According to r²SCAN+rVV10 with HSE06 band edges, Ca$_3$SiO(100) covered by SrSn(111) (remark: this method failed a lab check: a barrier's change between two metals on one substrate) has an n-type barrier height of 0.78 eV and a p-type barrier height of -0.22 eV.

According to PBEsol, Sn3Ge2Si3 (space group P3m1) (at 2 GPa) has a calculated band gap of 0.00 eV.

At the r²SCAN level, a-(SiO$_2$)$_{0.734}$(Y$_2$O$_3$)$_{0.196}$(Al$_2$O$_3$)$_{0.07}$ (remark: a learned potential made the glass) shows an energy of formation per atom of -3.210 eV/atom.

At the r²SCAN level, hexagonal AsSe$_3$Ta$_3$ (space group P6$_3$/m, no. 176) shows a density of electronic states at ε$_F$ of 0.35 per eV per atom.

At the HSE06 level, rhombohedral B$_6$Ba$_7$GaO$_{18}$ (space group R-3, no. 148) shows a calculated single-spin-channel band gap of 6.22 eV.

According to r²SCAN+rVV10, the (101) facet of tetragonal AlIn$_3$Sb$_4$ (space group I-42m, no. 121) (top layer Sb, then In, from the bulk band edges) has a valence band maximum below the vacuum level of 4.68 eV.

According to r²SCAN, CdAsS2Br (space group C2/m) (remark: doubtful) has an average ε$_∞$ of 7.327 and a long-wavelength refractive index n$_∞$ averaged over polarisation directions of 2.707.

According to a learned potential, on slabs that it relaxed and DFT didn't, tetragonal K$_2$Te$_6$Zn$_5$ (space group P-4m2, no. 115) has an area-weighted surface energy of the Wulff shape (MLIP-relaxed slabs, no DFT relaxation) of 0.32 J m-2, a Wulff area fraction of the main facet family from slabs relaxed with a machine-learning potential but not with DFT of 49 %, a flatness of the Wulff construction from slabs optimized with a machine-learned interatomic potential and not with DFT of 2.02, an elongation of the Wulff polyhedron based on surface slabs relaxed by a machine-learned force field instead of DFT of 1 and a Wulff particle sphericity Ψ (surface slabs relaxed by a machine-learning force field, not DFT) of 0.81.

At the r²SCAN+rVV10 level, hexagonal K$_3$RbSb$_2$Zn (space group P6$_3$/mmc, no. 194) shows a minimum zinc–antimony bond distance d$_{min}$ of 2.47 Å, a minimum rubidium–zinc bond distance d$_{min}$ of 3.49 Å, a minimum potassium–antimony bond distance d$_{min}$ of 3.50 Å and a d$_{NN}$(K–K) of 3.88 Å.

At the r²SCAN level, monoclinic PS$_3$Sc$_6$ (space group P2$_1$/m, no. 11) shows an EFG tensor eigenvalue V$_{zz}$ for P of 2.71 ×10²¹ V/m² and an EFG asymmetry parameter η at the P site of 0.90.

At the r²SCAN level, VP (space group I41md) shows an atomic volume of 13.2 Å³ per atom. Measurements on VP (P63/mmc) find a volume of 13.62 Å³/atom (diffraction).

At the r²SCAN level, the 237Np Mössbauer spectrum of monoclinic LaNpO$_6$Sr$_2$ (space group P2$_1$/c, no. 14) shows a δ(Np) relative to NpAl$_2$ of -38 mm/s.

At the r²SCAN level, tetragonal Au$_3$MnPd$_4$ (space group I4/mmm, no. 139) shows a magnetization M of 0.59 Bohr magnetons per atom.

According to HSE06, Sr5MgNb36O96 (space group C2) has a calculated band gap of 3.40 eV.

According to r²SCAN, monoclinic CoGe$_2$Hf$_2$ (space group C2/m, no. 12) has a free-carrier plasma frequency of 3.02 eV, a root-mean-square Fermi velocity of 3.23 ×10⁵ m/s, a figure of merit ρ$_{0λ}$ of 18.8 ×10⁻¹⁶ Ω m², a smallest principal plasma frequency of 2.33 eV, a maximum plasma frequency of 3.36 eV and a ρλ along the most favorable axis of 15.4 ×10⁻¹⁶ Ω m².

According to r²SCAN+rVV10, Nb$_2$Se(001) deposited on Bi$_{12}$GeO$_{20}$(110) has a shortest distance across the interface of 1.85 Å and an interface dipole (ID) of 0.514 eV.

At the r²SCAN level, cinnabar CdTe (space group P3$_1$21, no. 152) ((10-10) plane strained biaxially by -1.2%) (remark: without LO-TO splitting) shows a maximum zone-center phonon frequency (no LO-TO splitting) of 167 cm⁻¹. In the lab, unstrained CdTe (F-43m) shows a highest zone-centre phonon of 141 cm⁻¹ (Raman scattering).

According to vdW-DF3-opt2, hexagonal La$_3$NiRh$_2$Sn$_3$ (space group P-62m, no. 189) has a mean density of states in a window of roughly ±0.2 eV centred on E$_F$ of 0.596 states/eV per atom.

At the r²SCAN+DMFT at 600 K with a fixed double counting level, tetragonal N$_{16}$Sr$_8$Ti$_7$V (space group P4mm, no. 99) (double counting: fixed, bands: r2scan, kelvin: 600) shows a minimum of the magnetic-ion character at the VBM and at the CBM (DMFT, 0 if gapless or if the gap is set by a wide band) of 0.00 %.

According to r²SCAN+rVV10, monoclinic PdRh$_3$Se$_8$ (space group C2/m, no. 12) has a PDOS(E$_F$) of palladium 4d orbitals per eV per atom of Pd of 0.13, a PDOS(E$_F$) of rhodium 4d orbitals per eV per atom of Rh of 0.49 and a PDOS(E$_F$) of selenium 4p orbitals per eV per atom of Se of 0.48.

At the r²SCAN with HSE06 band edges level, ErAs on β-Ga2O3(001) (remark: this method failed its lab check; 4f levels left out) shows an n-type barrier height of -0.02 eV and a p-type barrier height of 4.21 eV.

According to r²SCAN, rhombohedral F$_{12}$Hf$_3$ORb$_2$ (space group R-3m, no. 166) has a calculated minimum direct band gap of 7.03 eV and a bandgap calculated with spin–orbit coupling (SOC) of 6.99 eV.

According to PBEsol, tetragonal BaCo$_2$P$_4$ (space group I4/mmm, no. 139) has an atomic volume of 16.8 Å³ per atom.

At the HSE06 level, hexagonal LaMg$_2$P$_3$Zn (space group P6$_3$/mmc, no. 194) shows an a-axis length of 4.138 Å and a cell length c of 21.46 Å.